Computed values

formula  space group  case  method  remark  result  measured
In2O3  Pbcn  -  HSE  -  theoretical band gap 2.5 eV  In2O3 (Ia-3): band gap = 2.8 eV (indirect)
rhombohedral Ca₄RuO₆  R3̄c, No. 167  -  r2SCAN shifted to the HSE06 gap  -  refractive index at long wavelengths 2.10; electronic permittivity 4.41; refractive index at 589 nm 2.24; birefringence at long wavelengths 0.026; birefringence at 589 nm 0.006; onset of direct absorption at 1 per μm 2.13 eV  -
tetragonal MgLa₃In₁₂  P4/mmm, No. 123  neutral vacant In site (Vac_{In}) (site 4 of 5), 32-atom supercell, referenced to the pure elements  r2SCAN+D3(BJ)-ATM  -  defect formation energy 1.5 eV  -
tetragonal Tl₃BiCl₆  P4₂/m, No. 84  -  r2SCAN+rVV10  -  gap slope with pressure -27.2 meV/GPa; theoretical gap slope with log volume 0.62 eV; theoretical least direct gap slope with log volume 0.93 eV; hydrostatic bulk modulus 22.8 GPa  -
orthorhombic RbSc₃F₁₀  Pmma, No. 51  free carriers (electrons)  HSE06 + SOC  -  Seebeck coefficient at 300 K (doping 1e+18 per cm³) -655 μV/K; Seebeck coefficient at 300 K (doping 1e+19 per cm³) -458 μV/K; Seebeck coefficient at 300 K (doping 1e+20 per cm³) -269 μV/K; Seebeck coefficient at 300 K (doping 1e+21 per cm³) -122 μV/K  -
cubic Al₃InN₄  P4̄3m, No. 215  -  AFQMC  -  cohesive energy 5.256 eV/atom  -
monolayer MoSe2 on Ta(100)  -  -  r2SCAN+rVV10  the sheet didn't stay whole  unrelaxed work of separation 3.17 J/m²; spacing 2.06 Å; work function of the contact 3.94 eV; change of vacuum level on adding the sheet 0.603 eV  -
rhombohedral ScTi₂VO₆  R3, No. 146  -  r²SCAN  -  theoretical band gap 0.4 eV  -
hexagonal GdHg₃(213̄0)  P6₃/mmc, No. 194  -  GGA-PBEsol  -  surface energy 0.8 J/m²  -
tetragonal AlHfNbO₆(100)  P4₂nm, No. 102  9.3 Å slab  LDA  -  surface electron affinity 5.3 eV  -
monoclinic CsAtBr₄  C2/c, No. 15  -  r2SCAN+rVV10  -  theoretical least direct gap 2.18 eV; theoretical band gap with spin-orbit coupling 1.95 eV; theoretical least direct gap with spin-orbit coupling 1.95 eV  -
NbAgAu3  Cm  -  r2SCAN+SOC  -  density of states within about 0.4 eV of the Fermi level 0.694 states/eV per atom; energy of mixing from NbAu4 and NbAg4 in the I4/m structure -43.67 meV/atom  -
tetragonal Ba₄GaAl₅WO₁₆  I4̄m2, No. 119  temperature: 300  Boltzmann equation in the hybrid HSE06  -  mean width of the phonons, as a share of their frequency, at 300 K by the Boltzmann equation in HSE06 12.01 %  -
Cu2ZrSn  P63/mmc  (11-20) surface  r²SCAN  on (11−20), with the saddle 0.57 eV below the gas  barrier to splitting gaseous H2O in r2SCAN 0.00 eV  -
t-tellurium  -  -  vdW-DF2  -  theoretical least direct gap 0.47 eV  band gap = 0.33 eV (single crystal, 10 K, absorption edge fitted with exciton theory)
Zn₀.₈₇₅Cd₀.₁₂₅Se/Hg₀.₅Mg₀.₅S on MgS₀.₆₈₇₅Se₀.₃₁₂₅(110)  -  -  HSE06 + SOC  -  electron barrier from the first layer into the second -0.595 eV; hole barrier from the first layer into the second 0.544 eV; theoretical first layer's gap 2.090 eV; theoretical second layer's gap 2.039 eV  -
rhombohedral SrAlF₆  R3̄m, No. 166  -  r²SCAN  -  nearest neighbours (Al–F) 1.79 Å; nearest neighbours (Sr–F) 2.59 Å  -
rhombohedral CB₄Cl₆O  R3m, No. 160  pressurized to 1 GPa  rVV10  doubtful  hole mass (harmonic mean over directions) 5.352 m_e  -
sillimanite (Al₂SiO₅)  -  Mg on the Al site (Mg_{Al}), under growth conditions most conducive to the defect, on the 4a site at (0, 0, 0)  r2SCAN with HSE06 band edges  further charges may be stable  formation energy with Fermi level at valence band top (charge 0) 1.45 eV; formation energy with Fermi level at valence band top (charge -1) 3.53 eV  -
orthorhombic CaAg₂Ga₆  Immm, No. 71  -  r²SCAN  -  absorption of a small sphere in water (400 to 700 nm) 10 μm²/μm³; absorption of a small sphere in water (700 to 1350 nm) 5.0 μm²/μm³  -
alpha-aluminium oxide  R3̄c, No. 167  Ru in an interstitial position (Ruᵢ)  r2SCAN with HSE06 band edges  further charges may be stable  transition level above valence band (+3/+2) 1.87 eV; transition level below conduction band (+3/+2) 6.22 eV; transition level above valence band (+2/+1) 5.49 eV; transition level below conduction band (+2/+1) 2.61 eV  -
orthorhombic SrCuMnTe₃  Cmcm, No. 63  -  r2SCAN+rVV10  -  volume 26 Å³ per atom  -
Cr(PO4)(OH)  P-1  -  r2SCAN+U  -  states at the Fermi level per eV per atom of its element (Cr 3d) 0.19; states at the Fermi level per eV per atom of its element (H 1s) 0.00; states at the Fermi level per eV per atom of its element (P 3p) 0.004; states at the Fermi level per eV per atom of its element (O 2p) 0.050  -
hexagonal TiAuIn  P6₃/mmc, No. 194  -  r²SCAN  -  mean Bader basin volume (Ti) 11.1 Å³; mean Bader basin volume (Au) 25.0 Å³; mean Bader basin volume (In) 19.4 Å³  -
tetragonal Pt₄B  P4/nmm, No. 129  -  r²SCAN  -  plasma frequency 6.28 eV; rms Fermi velocity 6.30 ×10⁵ m/s; resistivity times mean free path 8.40 ×10⁻¹⁶ Ω m²; lowest plasma frequency 3.78 eV; highest plasma frequency 7.22 eV; resistivity times mean free path along best axis 6.52 ×10⁻¹⁶ Ω m²  -
rhombohedral Li₂CdZnAs₂  R3m, No. 160  -  PET-MAD-S 1.6 (machine-learned potential)  -  elastic constant C44 35.20 GPa; Poisson's ratio (Hill average) 0.216; longitudinal speed of sound in a polycrystal 4.576 km/s; transverse speed of sound in a polycrystal 2.755 km/s; elastic Debye temperature 340.8 K  -
LiUBr6  C2/c  -  r2SCAN+rVV10  -  electron mass within layers 18 m_e; electron density of states mass 22 m_e; effective density of conduction states at 300 K 2.5e+21 per cm³; distance to the next conduction band of its spin 0.00 eV; hole density of states mass 29 m_e; effective density of valence states at 300 K 3.9e+21 per cm³  -
monoclinic PdAg₂Zn₄  P2/m, No. 10  -  r²SCAN  -  theoretical band gap 0.0 eV  -
Hf4MnPd  P4/mmm  -  r²SCAN  -  plasma frequency 3.74 eV; rms Fermi velocity 3.41 ×10⁵ m/s; resistivity times mean free path 13.8 ×10⁻¹⁶ Ω m²; lowest plasma frequency 2.86 eV; highest plasma frequency 4.10 eV; resistivity times mean free path along best axis 11.9 ×10⁻¹⁶ Ω m²  -
triclinic C₁₅H₁₁NO₃  P1̄, No. 2  -  r2SCAN+rVV10  -  electrons per atom (filled shells, N 2p) 3.1; band centre from the valence band top (filled shells, N 2p) -4.97 eV  -
alpha-MoB2  P6/mmm  -  HSE  -  density of states within about 0.4 eV of the Fermi level 0.395 states/eV per atom  -
cubic NbRhGe  F4̄3m, No. 216  uniaxially strained by +1.5% along [110], zero transverse strain  GGA-PBEsol  -  lowest optical phonon at the zone centre (negative if imaginary) 193.8 cm⁻¹  -